Simulation summary

monoclinic Au3 In3 S3 Se1 Te2 (#8)
functional: PET-OMat-S (machine-learned potential)
volume: 29.3 Å³ per atom

trigonal Mn3 Nb1 Zn8 (#156)
functional: DFT (r2SCAN)
volume: 14.6 Å³ per atom

orthorhombic Ce2 Fe3 Ge9 La1 (#42)
functional: DFT-LDA
volume: 17.4 Å³ per atom

LaCu2P2 (I4/mmm)
functional: DFT (r2SCAN)
volume: 17.1 Å³ per atom

monoclinic Pt2 S5 Ta1 Te1 (#8)
functional: r2SCAN+D3(BJ)
volume: 20.6 Å³ per atom

tetragonal Nb2 Ni1 O6 (#113)
functional: MACE-MPA-0 (machine-learned potential)
volume: 12.0 Å³ per atom
experimental value: Nb2 Ni1 O6 (Pbcn): volume = 11.16 Å³/atom (diffraction)

monoclinic Cl2 F4 Tc1 Tl2 (#12)
functional: DFT (r2SCAN)
volume: 20.6 Å³ per atom

orthorhombic Co5 Ni1 W2 (#38)
functional: DFT (r2SCAN)
volume: 11.5 Å³ per atom